DFT (r2SCAN) run on CaCdSi₂O₆ [P1̄] finished: calculated band gap E_g = 4.2 eV
hybrid DFT (HSE06) run on LiScTiRuO₆ [P2₁] finished: max. atomic spin moment m_s = 1.565 μB
DFT (r2SCAN) run on Gd2Si2O7 [C2/m] finished: V/N = 13 Å3/atom [experiment: Gd2Si2O7 (P-1): volume 12.29 Å³/atom (diffraction)]
DFT (r2SCAN) run on TlBa₂BiTi₄O₁₂ [Amm2] finished: bulk modulus B_0 = 69 GPa
r2SCAN+D4 run on K₄AgCl₅ [I4] finished: calculated band gap E_g = 3.6 eV
AM05 run on Sr₂Ru₃O₈ [C2/m] finished: average DOS within approximately ±0.4 eV of the Fermi level = 0.790 states/eV per atom, spin polarization around the Fermi energy = -9.56 %, max. atomic spin moment m_s = 0.826 μB
r2SCAN+U run on Zn₇Ni₈PdO₁₆ [R3̄m] finished: V/N = 10 Å3/atom
DFT (r2SCAN) run on Mn₅Fe [C2/m] finished: C46 = 0.1 GPa
r2SCAN with HSE06 band edges run on W₂O₃(PO₄)₂ [Pnma], F-for-O substitution, on the 4c site with fractional coordinates (0.49, 0.25, 0.11) (remark: further charges may be stable) finished: charge-state transition level (0/+) referenced to the VBM = 3.06 eV, charge-state transition level (0/+) under the CBM = 0.90 eV
HSE06 + SOC run on SrLa₂O₄ [Fd3̄m], electrons finished: Seebeck coefficient at 600 K and a carrier concentration of 1e+18 cm⁻³ = -522 μV K⁻¹, Seebeck coefficient at 600 K and a carrier concentration of 1e+19 cm⁻³ = -330 μV K⁻¹, Seebeck coefficient at 600 K and a carrier concentration of 1e+20 cm⁻³ = -175 μV K⁻¹, Seebeck coefficient at 600 K and a carrier concentration of 1e+21 cm⁻³ = -79 μV K⁻¹
r2SCAN+rVV10 run on amorphous Ge–Sb–Te (34 at.% Ge, 12 at.% Sb and 54 at.% Te) (remark: a learned potential made the glass; its conductivities tend to be high) finished: Cahill-Pohl lower limit to the thermal conductivity at 300 K = 0.28 W/mK, κ_min (Cahill-Pohl, high-T limit) = 0.28 W/mK, longitudinal sound velocity = 2.43 km s⁻¹, transverse sound velocity = 1.33 km s⁻¹
HSE12s run on ordered Hf₀.₂₅Zr₀.₇₅N [Pmmm] finished: calculated band gap E_g = 0.0 eV
DFT (r2SCAN) run on Lu/a-ZrO₂ (remark: a learned potential made the glass; this method failed a lab check: effective work function on HfO₂) finished: gate electrode EWF = 3.63 eV
DFT (r2SCAN) run on Sc₂NiAg [Fm3̄m] finished: unscreened plasma frequency = 5.58 eV, Fermi velocity v_F (rms) = 5.37 ×10⁵ m/s, ρ_0λ product = 8.67 ×10⁻¹⁶ Ω m²
isotropic Eliashberg theory in r2SCAN run on MgZn2-type ScTc₂, spin-orbit: if heavy finished: superconducting critical temperature T_c from the isotropic Eliashberg equations = 18.4 K [experiment: superconducting temperature 10.9 K]
PBEsol against the same mixture relaxed again run on WAl4 [Cm], compare: mixture finished: E(compound) − E(competing-phase mixture) in PBEsol = 18 meV atom⁻¹
r2SCAN+rVV10 run on Zn(dca)2 [Pnma] finished: E_exf = 11.5 meV Å⁻², exfoliation energy = 61 meV atom⁻¹, monolayer ionization energy = 7.02 eV, χ (monolayer) = 1.44 eV
HSE06 + SOC run on CdTe/Cd₀.₉₃₇₅Mg₀.₀₆₂₅Se₀.₁₈₇₅Te₀.₈₁₂₅ on CdTe(001) finished: conduction-band edge of the second layer above that of the first layer = -0.125 eV, valence-band edge of the first layer above that of the second layer = 0.079 eV, calculated bandgap of the first layer = 1.266 eV, calculated bandgap of the second layer = 1.221 eV
r2SCAN + SOC run on Rh₂VGe [I4/mmm] finished: μ_orb of V (spins ∥ c) = 0.006 μB
hybrid DFT (HSE06) run on PoO(SeO₃) [Ima2] finished: calculated direct gap E_g^dir = 4.39 eV, calculated band gap in the presence of spin-orbit coupling = 3.26 eV, calculated min. direct gap (incl. SOC) = 3.42 eV
r2SCAN with HSE06 band edges run on SrAs₂O₆ [P3̄1m], native O interstitial finished: zero-phonon line for electron capture in charge state +1 = 3.86 eV, Franck–Condon shift for electron capture at charge +1 = 1.51 eV, E_em (radiative e⁻ capture, initial charge +1) = 2.35 eV, PL FWHM (300 K, electron capture, initial charge +1) = 0.84 eV
hybrid DFT (HSE06) run on In₂AlN₂Sb [P3̄m1] finished: average DOS within approximately ±0.2 eV of the Fermi level = 0.130 states/eV per atom
r2SCAN+rVV10 run on Ba₂ScAg₃Sb₄ [P4̄m2] finished: Ba-site V_zz = 0.69 ×10²¹ V/m², EFG asymmetry parameter η at the Ba site = 0.71, Ba quadrupolar coupling constant C_Q (absolute value) = 3.96 MHz, highest Ba NQR frequency = 2.14 MHz, Sc-site V_zz = -0.01 ×10²¹ V/m²
DFT (r2SCAN) run on Fe2Pd6Pt [P21/c] finished: Fe-site V_zz = 0.61 ×10²¹ V/m², EFG asymmetry parameter η at the Fe site = 0.95
DFT (r2SCAN) run on Y2IrSi [Amm2], -1% uniaxial strain along [001] finished: calculated band gap E_g = 0.0 eV
WC run on PbSn₄O₉ [C2] finished: harmonic mean of the directional hole effective masses = 1.457 m₀
r2SCAN+rVV10 run on La₄SbTeS₂ [Imma] finished: Sb-site V_zz = -1.14 ×10²¹ V/m², EFG asymmetry parameter η at the Sb site = 0.69, Sb quadrupolar coupling constant C_Q (absolute value) = 14.9 MHz, highest Sb NQR frequency = 4.16 MHz, Te-site V_zz = -4.09 ×10²¹ V/m², EFG asymmetry parameter η at the Te site = 0.16
DFT (PBEsol) run on Hf3ZrO8 [I-42m], neutral O vacancy (next to 1 Hf and 1 Zr), 24-atom cell, from the pure elements finished: formation energy = 6.1 eV
hybrid DFT (HSE06) run on CaMg2Bi2 [P-3m1] finished: calculated band gap E_g = 1.1 eV
DFT (r2SCAN) run on tetragonal Ba₂YCu₃O₆ [P4/mmm] finished: bulk modulus B_0 = 106 GPa [experiment: bulk modulus 125 GPa (tetragonal, high-pressure X-ray diffraction)]
DFT (r2SCAN) run on SrMg₂Ag [Cmcm] finished: density of electronic states at ε_F = 0.52 per eV per atom
r2SCAN + SOC run on MgTa₂S₄ [Imm2], electrons (remark: The undoped crystal's own electrons and holes change the coefficient by 10 μV/K or more up to 10¹⁸ per cm³ at 300 K, up to 10¹⁹ at 600 K and up to 10²⁰ at 900 K, and the second set's often at heavier doping and lower temperature too. Those values hang on the gap, and on giving electrons and holes the same relaxation time. r2SCAN usually makes a gap too narrow. HSE06 gives these bands a gap of 0.48 eV) finished: Seebeck coefficient at 300 K and a carrier concentration of 1e+18 cm⁻³ = -479 μV K⁻¹, Seebeck coefficient at 300 K and a carrier concentration of 1e+19 cm⁻³ = -309 μV K⁻¹, Seebeck coefficient at 300 K and a carrier concentration of 1e+20 cm⁻³ = -150 μV K⁻¹, Seebeck coefficient at 300 K and a carrier concentration of 1e+21 cm⁻³ = -55 μV K⁻¹